{"formula": "Pt8Pd4NiSc(-112) surface", "sg": "P-1", "xc": "r2SCAN meta-GGA", "work function [eV]": 5.16}
{"formula": "RuBaGe(001) surface", "sg": "P4/nmm", "case": "terminated by Ba over Ge", "xc": "r²SCAN+rVV10", "work function [eV]": 2.32}
{"formula": "SnPdRhHf(110) surface", "sg": "F-43m", "case": "4.6 Å thick", "xc": "r²SCAN+SOC", "work function [eV]": 4.10}
{"formula": "HgCu2CaBa2O6 (Hg1212)", "case": "(103) surface, terminated by a half layer of CaHg over CuO", "xc": "r2SCAN meta-GGA", "work function [eV]": 3.59}
{"formula": "Pd3SrBa7(20-1) surface", "sg": "Cm", "case": "terminated by 3 Ba over Sr", "xc": "r²SCAN+rVV10", "work function [eV]": 2.52}
{"formula": "Ti4ScN5(001) surface", "sg": "I4/m", "xc": "r2SCAN meta-GGA", "work function [eV]": 2.54}
{"formula": "LaPtGa2Al4", "sg": "P4/mmm", "case": "(100) surface, ending in LaPtAl2 over Ga2Al2", "xc": "r2SCAN meta-GGA", "work function [eV]": 4.01}
{"formula": "AlRh2Ti(100) surface", "sg": "I4/mmm", "case": "4.1 Å thick", "xc": "r2SCAN meta-GGA", "work function [eV]": 4.42}
{"formula": "Pb3Ca5(10-11) surface", "sg": "P6_3/mcm", "case": "5.2 Å thick", "xc": "r2SCAN meta-GGA", "work function [eV]": 2.98}
{"formula": "BaB6", "sg": "Pm-3m", "case": "(100) surface", "measured": "work function = 3.4 eV ((100) face, 300 K, field-emission retarding potential)", "xc": "r2SCAN meta-GGA", "work function [eV]": 2.40}
{"formula": "CaAgZn", "sg": "C2/m", "case": "(31-2) surface", "xc": "r²SCAN+rVV10", "work function [eV]": 3.39}
{"formula": "Sn7Cd2Te10(0001) surface", "sg": "R-3m", "xc": "r2SCAN meta-GGA", "work function [eV]": 6.11}